First-principles data

When ε-Fe2N-type W2C is calculated with r2SCAN meta-GGA, the lattice constant a is 5.234 Å, the lattice constant c is 4.750 Å, the density is 16.79 g/cm³ and the mean distance to the nearest neighbour is 2.103 Å. When it is measured, a = 5.19, c = 4.724 Å (neutron powder diffraction). When W2C (β) is measured, the density is 17.34 g/cm³ (X-ray density).
We ran HSE06 hybrid DFT on H_i migration in β-Si3N4 (singly positive) and found that its migration barrier (along [0 0 1]) is 1.24 eV.
When Cu2BeSiSe2S2 in No. 38 (3/3 superlattice) is calculated with r2SCAN meta-GGA, the formation energy is -0.5 eV per atom.
When O-site N in Lu2Ge2O7 in No. 2 (Wyckoff 2i, at 0.04 0.9 0.64 in direct coordinates) is calculated with r2SCAN with HSE06 band edges, the zero phonon line (electron capture at charge 0) is 3.16 eV, the relaxation energy (electron capture at charge 0) is 1.46 eV, the mean phonon energy (electron capture at charge 0) is 52 meV, the lower bound on the Huang Rhys factor (electron capture at charge 0) is 27.8, the classical barrier to nonradiative capture (electron capture at charge 0) is 0.50 eV and the emission peak if radiative (electron capture at charge 0) is 1.70 eV.
We ran r2SCAN+U on MoTa2Ba3O9 in No. 164 (300 K) and found that its cubic forces at classical thermal displacements percent of harmonic is 15, its four phonon percent of heat carrying phonons scattering is 5 and its tunnelling percent of conductivity is 4.
When NbHfLaO6 in No. 163 (300 K) is calculated with r2SCAN meta-GGA, the lattice thermal conductivity (a) is 3.7 W/(m K), the lattice thermal conductivity (b) is 3.7 W/(m K) and the lattice thermal conductivity (c) is 3.0 W/(m K).
We ran r2SCAN meta-GGA on KLi2As in Pmmn and found that its mean Bader basin volume (K) is 25.1 Å³, its mean Bader basin volume (Li) is 4.2 Å³ and its mean Bader basin volume (As) is 59.6 Å³.
We ran r2SCAN+U on AlTi2O4 in I-4 and found that its energy above hull is 12 meV/atom and its density is 4.20 g/cm³.